Sr$_{2}$La$_{3}$N$_{3}$H$_{4}$ (I4/mmm) by derived from G₀W₀@r2SCAN => calculated band gap by G0W0 0.97 eV
HfGeTe$_{4}$ (Cmc2$_{1}$) by derived from G₀W₀@r2SCAN => calculated band gap by G0W0 0.85 eV; vs experiment: optical gap = 0.6 eV (assuming an indirect gap, at room temperature, from a Tauc plot of absorption)
K$_{2}$Pt(NO$_{2}$)$_{3}$Cl$_{3}$ (P2$_{1}$/m) by G₀W₀@r2SCAN => calculated band gap by G0W0 5.20 eV